Reported measurements

As measured, ZrGe2 (Cmcm, 12 atoms per cell, cell quoted from the structure determination in Acta Cryst. 10) is found to have a conventional cell volume of 213.4 Å³.
H4C6NF3 (P212121, 56 atoms per cell, 200 K, diffraction) was studied experimentally, and its conventional cell volume equals 604.1 Å³.
La (hexagonal, P63/mmc, 4 atoms per cell) was studied experimentally, and its conventional cell volume equals 149.8 Å³.
K2CrO4 (Pnma, 28 atoms per cell, diffraction) was studied experimentally, and its conventional cell volume equals 468.5 Å³.